compound	space group	theory	result	lab value
hexagonal V$_4$ZnGeN$_2$	P-6m2	r2SCAN	per-atom electron population of the occupied Ge(4p) states 2.8; centre of gravity of the occupied Ge 4p states with respect to the Fermi energy -4.04 eV; per-atom electron population of the occupied N(2p) states 4.1; centre of gravity of the occupied N 2p states with respect to the Fermi energy -6.48 eV	-
monoclinic In$_5$AlP$_6$	C2/m	PET-MAD-S 1.6 (machine-learned potential)	lowest optical phonon frequency at Γ (imaginary shown as negative) 35.31 1/cm	-
tetragonal Y$_7$Sn$_3$C$_2$	I4/mmm	r2SCAN	calculated bandgap 0.00 eV	-
Cd6SSeTe4	P3m1	LDA	calculated HOMO-LUMO energy gap ΔE$_{HL}$ 0.043 eV	-
orthorhombic CaPtAl$_3$	Pnma	r2SCAN	plasma frequency 3.62 eV; Fermi velocity v$_F$ (rms) 5.80 ×10⁵ m/s; bulk resistivity × electron mean free path 22.9 ×10⁻¹⁶ Ω m²; minimum plasma energy ħω_p 2.75 eV; maximum plasma frequency 4.72 eV; electrical resistivity times electron mean free path (ρ·λ) for transport along the best axis 14.2 ×10⁻¹⁶ Ω m²	-
monoclinic NbW$_3$S$_7$Se	Cm	rev-vdW-DF2	electronic density of states near the Fermi level (within about 0.4 eV) 0.303 states/eV per atom	-
monoclinic LiVOF$_4$	P2$_1$/c	r2SCAN	EFG V$_{zz}$ (Li) -0.037 ×10²¹ V/m²; Li-site field-gradient asymmetry parameter 0.95; unsigned quadrupole coupling constant (QCC) of Li 0.036 MHz; position of the highest-frequency peak in the lithium NQR spectrum 0.020 MHz; EFG V$_{zz}$ (V) 1.86 ×10²¹ V/m²; V-site field-gradient asymmetry parameter 0.72	-
Rh4SiSb3	Pm	r2SCAN	volume 17.5 A^3/atom	-
rhombohedral Ca$_2$Pd$_3$In	R-3m	r2SCAN	absorption cross section per particle volume (C$_{abs}$/V) for a small sphere immersed in water, 400 to 700 nm 27 μm²/μm³; absorption cross section per particle volume (C$_{abs}$/V) for a small sphere immersed in water, 700 to 1350 nm 3.7 μm²/μm³	-
orthorhombic ordered Cd$_{0.25}$Zn$_{0.75}$S	Amm2	LDA	calculated bandgap 1.39 eV	Cd0.25Zn0.75S (alloy, P63mc): band gap 3.2 eV (film, optical absorption)
cubic Li$_6$FeH$_8$	Fm-3m	r2SCAN + SOC	valence-band spin-splitting energy 0.00 meV; VB spin-splitting coefficient α 0.00 eV Å; conduction-electron spin splitting 0.00 meV; conduction-band spin-splitting constant α 0.00 eV Å	-
tetragonal InBr	I4$_1$/amd	r2SCAN+rVV10	calculated E$_g$ (direct) 1.38 eV	InBr (Cmcm): smallest direct gap 2.33 eV (2 K, polarised reflection)